First-principles data

r²SCAN gives WSi (space group P4/nmm) a density ρ of 12.58 g/cc, an E_hull (compound itself excluded from the hull) of 6 meV per atom, an E_coh per atom of 6.55 eV atom⁻¹ and a density of states at the Fermi level of 0.19 per eV per atom.

r2SCAN+rVV10 predicts that Ca3Na2Br6Cl2 (space group R-3m) has an ab-plane hole mass of 5.0 m_0 and a hole effective mass along c of 2.4 m_0.

r²SCAN gives Y3Mg2Au3Zn (space group Amm2) a partial DOS of Y 4d states at EF per eV and Y atom of 1.16, a partial DOS of Au 5d states at EF per eV and Au atom of 0.063 and a partial DOS of Zn 3d states at EF per eV and Zn atom of 0.006.

r2SCAN+rVV10 gives Bi2Cu2Sr (space group P21/m) a real dielectric function ε1(633 nm) of 7.1 and a dielectric loss factor ε″ at 633 nm wavelength of 15.

r2SCAN+U predicts that brannerite Ti2UO6 has a theoretical band gap of 1.34 eV.

HSE gives Ti2InBa3O9 (space group P-3m1) a theoretical energy gap for one spin direction of 4.70 eV.

r2SCAN+U gives CuP2O6 (cupric metaphosphate) (space group C2/c) a Bader partial charge averaged over Cu sites of 1.37 e, a Bader partial charge averaged over P sites of 3.89 e and a Bader partial charge averaged over O sites of -1.52 e.

r²SCAN predicts that RhCoSi (space group P4/nmm) (remark: With all its spins parallel, the crystal lies 4.2 meV per spin above this order in r2SCAN, which is far more than in the model. So its spins don't follow the model, and none of these values can be relied on) has a Curie–Weiss θ of 909 K.

r2SCAN+DMFT at 600 K with a fixed double counting predicts that Fe2VSi (space group Fm-3m) (double counting: fixed, bands: r2scan, kelvin: 600) (remark: with mostly assumed scattering) has a paramagnetic DMFT electronic thermal conductivity at 600 K of 12.8 W/(m K).

r²SCAN predicts that IrNi2 (space group Cmcm) has a degree of cancellation of the positive thermal expansivity contribution by negative-γ phonon modes at T = 300 K (r2SCAN meta-GGA) of 0.00 % and an αV/3 at 300 K (r2SCAN, full QHA) of 10.5 10⁻⁶/K.

LAK predicts that Pt3Pd3GeSi2 (space group P-6) has a formation energy of -0.62 eV atom⁻¹.

r²SCAN predicts that Al2GaN3 (space group Cm) has a N 2p electron count per atom (filled states) of 4.5 and a DOS-weighted average of E − E_VBM over occupied N 2p states of -2.47 eV.

r²SCAN predicts that PbSb2O6 (lead metaantimonate) (space group C2/m) has a mean atomic volume of 15.2 Å³ per atom. Experiment gives PbSb2O6 (P-31m) a volume of 14.49 Å³/atom (diffraction).

BEEF-vdW predicts that the (010) surface of Sr2YTaO6 (space group P21/c) (11.7 Å film) has a theoretical lowest direct bandgap of 3.281 eV. Experimentally, bulk Sr2YTaO6 (P21/c) has a band gap of 4.7 eV (powder, diffuse reflectance).

r²SCAN gives V2PaK3O8 (space group C2/m) a m*_DOS (electrons) of 4.1 m_0, a 300 K effective density of conduction-band states NC of 2.1e+20 per cm³, an energy separation to the next conduction band of the same spin of 0.02 eV, an effective mass of a hole (m*h) of 12 m_0, a density-of-states mass md* for holes of 9.7 m_0 and an effective DOS Nv (T = 300 K) of 7.6e+20 per cm³.

r²SCAN gives Fr2KC2O6 (space group C2/m) an EFG tensor eigenvalue Vzz for C of 2.98 ×10²¹ V/m² and a quadrupole asymmetry parameter for carbon of 0.00.